Computed values

| Crystal | Space group | System | experiment | Theory | Remark | Result |
|---|---|---|---|---|---|---|
| rhombohedral LiCoSe2 | R-3m | - | - | PBEsol | - | lowest optical phonon at the zone centre (negative if imaginary) 157.9 cm⁻¹ |
| rutile osmium dioxide | - | (001) biaxial strain, ε = +3% | - | r2SCAN | - | lowest optical phonon at the zone centre (negative if imaginary) 157.4 cm⁻¹ |
| tetragonal Sb2AlNAs2 | I-4m2 | - | - | PET-MAD-S 1.6 (machine-learned potential) | doubtful: it relaxed to a cell whose proportions differ from the given one's by over 8% | lowest optical phonon at the zone centre (negative if imaginary) -189.8 cm⁻¹ |
| rhombohedral yttrium oxyfluoride | - | pressure: 2.5 GPa | - | SevenNet-0 (machine-learned potential) | - | lowest optical phonon at the zone centre (negative if imaginary) 128.5 cm⁻¹ |
| potarite (PdHg) | P4/mmm | - | - | PBEsol | - | lowest optical phonon at the zone centre (negative if imaginary) 125.7 cm⁻¹ |
| Mo2SbP | P-6m2 | - | - | r2SCAN | - | lowest optical phonon at the zone centre (negative if imaginary) 166.8 cm⁻¹; resistivity from phonons at 300 K (in the basal plane) 28.31 μΩ cm; resistivity from phonons at 300 K (along c) 16.63 μΩ cm; electron-phonon coupling constant λ 0.426; electrons' mean free path at 300 K 4.948 nm |
| rock-salt barium sulfide | - | ε_biax = +2.4% in the (001) plane, all other strains zero | - | PBE+D3(BJ) | - | lowest optical phonon at the zone centre (negative if imaginary) 123.7 cm⁻¹ |
| rhombohedral K4ZnAs2 | R-3m | (0001) biaxial strain, ε = +1% | - | LDA | - | lowest optical phonon at the zone centre (negative if imaginary) 35.47 cm⁻¹ |
| cubic HfPt2Sn | Fm-3m | - | - | PBEsol | - | lowest optical phonon at the zone centre (negative if imaginary) 40.24 cm⁻¹ |
| tetragonal Cd2HgS2Se | I-4m2 | - | - | PBEsol | - | lowest optical phonon at the zone centre (negative if imaginary) 33.22 cm⁻¹; mean lattice thermal conductivity at 300 K 1.999 W/(m K); lattice thermal conductivity across the c axis at 300 K 2.365 W/(m K); mean lattice thermal conductivity at 300 K with a single isotope of each element 2.021 W/(m K) |
| tetragonal Pt2Si (diplatinum silicide) | I4/mmm | strained +2.25% in shear between [100] and [001] | - | SevenNet-l3i5 (machine-learned potential) | doubtful: this method may have relaxed the cell to another structure than the given one | lowest optical phonon at the zone centre (negative if imaginary) 126.1 cm⁻¹ |
| trigonal ZrMoN | P3m1 | - | - | PBEsol | - | lowest optical phonon at the zone centre (negative if imaginary) 160.4 cm⁻¹; resistivity from phonons at 300 K (in the basal plane) 20.35 μΩ cm; resistivity from phonons at 300 K (along c) 17.13 μΩ cm; electron-phonon coupling constant λ 0.353; electrons' mean free path at 300 K 7.809 nm |
| tetragonal Hf2MoC2N | I4mm | - | - | PBEsol | - | lowest optical phonon at the zone centre (negative if imaginary) 125.9 cm⁻¹ |
| AlScIn2N4 | R-3m | - | - | PBEsol | - | lowest optical phonon at the zone centre (negative if imaginary) 93.61 cm⁻¹; mean electronic relative permittivity 8.420; mean linear thermal expansion coefficient at 300 K 9.838 10⁻⁶/K; thermal expansion coefficient across the c axis at 300 K 10.16 10⁻⁶/K; thermal expansion coefficient along the c axis at 300 K 9.185 10⁻⁶/K; mean Grüneisen parameter at 300 K 2.038 |
| rhombohedral Y2C (diyttrium carbide) | R-3m | under uniaxial strain of -1.5% in the [0001] direction | unstrained Y2C (R-3m): resistivity = 446 μΩ cm (293 K), resistivity = 217 μΩ cm (polycrystal, 300 K) | PBEsol | - | lowest optical phonon at the zone centre (negative if imaginary) 135.1 cm⁻¹; resistivity from phonons at 300 K (in the basal plane) 43.08 μΩ cm; resistivity from phonons at 300 K (along c) 105.5 μΩ cm; electron-phonon coupling constant λ 0.288; electrons' mean free path at 300 K 3.736 nm |
| Ta2O5 | Cmmm | +3% uniaxial strain along [100] | - | PBEsol | - | lowest optical phonon at the zone centre (negative if imaginary) -84.51 cm⁻¹ |
| trigonal BaAlGeH | P3m1 | - | - | PBE+D3(BJ) | - | lowest optical phonon at the zone centre (negative if imaginary) 111.0 cm⁻¹ |
| tetragonal GaAl2N3 | I4/mmm | under uniaxial strain of +1% in the [100] direction | - | PBEsol | - | lowest optical phonon at the zone centre (negative if imaginary) 199.6 cm⁻¹; mean lattice thermal conductivity at 300 K 24.99 W/(m K); lattice thermal conductivity across the c axis at 300 K 28.53 W/(m K); mean lattice thermal conductivity at 300 K with a single isotope of each element 25.13 W/(m K) |
| YAlNAs | P3m1 | - | - | MACE-MPA-0 (machine-learned potential) | - | lowest optical phonon at the zone centre (negative if imaginary) 99.95 cm⁻¹ |
| orthorhombic HfTaWN3 | Imm2 | - | - | SevenNet-0 (machine-learned potential) | doubtful: it relaxed to a cell whose proportions differ from the given one's by over 8% | lowest optical phonon at the zone centre (negative if imaginary) -109.1 cm⁻¹ |
| tetragonal InBN2 | P-4m2 | - | - | LDA | - | lowest optical phonon at the zone centre (negative if imaginary) 248.9 cm⁻¹ |
| Ag2InGa | P4/mmm | - | - | SevenNet-0 (machine-learned potential) | doubtful: it relaxed to a cell whose proportions differ from the given one's by over 8% | lowest optical phonon at the zone centre (negative if imaginary) 32.65 cm⁻¹ |
| zinc-blende aluminum arsenide | - | (110) biaxial strain, ε = +1.5% | - | CHGNet 0.3.0 (machine-learned potential) | - | lowest optical phonon at the zone centre (negative if imaginary) 203.2 cm⁻¹ |
| InPd | P-6m2 | - | - | r2SCAN | - | lowest optical phonon at the zone centre (negative if imaginary) 118.0 cm⁻¹ |
| hexagonal NbCu | P63/mmc | - | - | PET-OMAD-S (machine-learned potential) | - | lowest optical phonon at the zone centre (negative if imaginary) 157.1 cm⁻¹ |
| orthorhombic Al3PAsSb | Imm2 | - | - | PBEsol | - | lowest optical phonon at the zone centre (negative if imaginary) 68.60 cm⁻¹ |
| CsCl-type LiAg | Pm-3m | +2% biaxial strain in the (110) plane, other dimensions held | - | r2SCAN | - | lowest optical phonon at the zone centre (negative if imaginary) 294.3 cm⁻¹ |
| PbZnSSe | Pmm2 | - | - | PBE | - | lowest optical phonon at the zone centre (negative if imaginary) 51.16 cm⁻¹; mean electronic relative permittivity 7.917; long-wavelength refractive index (mean over directions) 2.814 |
| orthorhombic TiMoN2 | Imm2 | - | - | r2SCAN+rVV10 | - | lowest optical phonon at the zone centre (negative if imaginary) 248.2 cm⁻¹ |
| Ca2PI | R-3m | at 4 GPa | - | PBEsol | - | lowest optical phonon at the zone centre (negative if imaginary) 95.26 cm⁻¹; mean lattice thermal conductivity at 300 K 4.486 W/(m K); lattice thermal conductivity across the c axis at 300 K 4.863 W/(m K); lattice thermal conductivity along the c axis at 300 K 3.732 W/(m K); mean lattice thermal conductivity at 300 K with a single isotope of each element 4.502 W/(m K) |
| rhombohedral WTiN | R3m | - | - | SevenNet-l3i5 (machine-learned potential) | - | lowest optical phonon at the zone centre (negative if imaginary) 131.4 cm⁻¹ |
| MgZn2S3 | I-4m2 | - | - | PBEsol | - | lowest optical phonon at the zone centre (negative if imaginary) 84.64 cm⁻¹; mean lattice thermal conductivity at 300 K 15.34 W/(m K); lattice thermal conductivity across the c axis at 300 K 17.07 W/(m K); mean lattice thermal conductivity at 300 K with a single isotope of each element 15.94 W/(m K) |